Within HSE06, Ba2TiSnO6 (Fm-3m) is found to have a cell length a of 8.096 Å, a density of 6.726 g/cm^3, a mean NN distance of 2.162 Å and an average distance from Ba to its 12 nearest neighbors of 2.863 Å.
Within vdW-DF2, Mn3Sn (P63/mmc) is found to have a cell length a of 5.646 Å and a cell length c of 4.493 Å. When it is measured, a = 5.66, c = 4.52 Å (Ni3Sn (D0_19) type, single-phase alloy near 21.4 at.% Sn, X-ray diffraction).
Within r2SCAN, VCo7 (Fm-3m) (remark: doubtful) is found to have a cell length a of 7.062 Å.
HfFeNiSi2 (I-4m2) was studied in PBEsol, where its cell length a equals 3.699 Å, its cell length c equals 9.610 Å, its density equals 8.819 g/cm^3 and its mean NN distance equals 2.357 Å.
BaCF (C2/m) ((001) in-plane biaxial strain of -1.2%) was studied in r2SCAN, where its cell length a equals 7.622 Å, its lattice constant b equals 4.330 Å, its cell length c equals 7.753 Å, its density equals 4.384 g/cm^3, its mean NN distance equals 2.196 Å and its d_min(Ba–first shell) equals 2.667 Å.
Within vdW-DF2, wurtzite CuH is found to have a cell length a of 2.953 Å and a cell length c of 4.826 Å. In the lab, it shows a = 2.89, c = 4.61 Å (wurtzite, X-ray and neutron diffraction).
tetragonal MgH2 was studied in PBEsol, where its cell length a equals 4.476 Å and its cell length c equals 3.008 Å. Experiment gives MgH2 (P42/mnm) a = 4.503, c = 3.012 Å (α, rutile type).
Within BEEF-vdW, ε-FeSi (P213) is found to have a cell length a of 4.447 Å. Experimentally, FeSi (P213) has a = 4.483 Å.
Within PBEsol, Bi-IV (Cmce) (+3% uniaxial strain along [001]) is found to have a cell length a of 11.18 Å, a lattice constant b of 6.609 Å, a cell length c of 6.731 Å, a density of 11.16 g/cm^3, a mean NN distance of 3.310 Å and a d_min(Bi–first shell) of 3.250 Å. When Bi (Cmce) is measured, a = 4.53, c = 4.87 Å (film, 1 layer, 295 K, STM, on the paper's own axes). When unstrained Bi (R-3m) is measured, the density is 9.78 g/cm³ (printed as specific gravity).
CaPd2AsP3 (Imm2) was studied in r2SCAN, where its cell length a equals 5.456 Å, its lattice constant b equals 7.065 Å, its cell length c equals 7.201 Å, its density equals 5.035 g/cm^3, its mean NN distance equals 2.377 Å and its d_min(Pd–first shell) equals 2.368 Å.
SnC2N2S2 (P-1) was studied in r2SCAN+rVV10 (remark: doubtful: two programs disagree under rVV10), where its cell length a equals 4.824 Å. As measured, SnC2N2S2 (P-1) has a = 4.879, b = 5.669, c = 10.184 Å (single crystal, 143 K, single-crystal X-ray diffraction, on the paper's own axes).
Hg3ZnS2Se2 (P3m1) was studied in r2SCAN, where its cell length a equals 4.164 Å, its cell length c equals 13.92 Å, its density equals 7.066 g/cm^3, its mean NN distance equals 2.526 Å, its d_min(Zn–first shell) equals 2.449 Å and its longest center-to-vertex distance in the Zn coordination polyhedron equals 2.481 Å.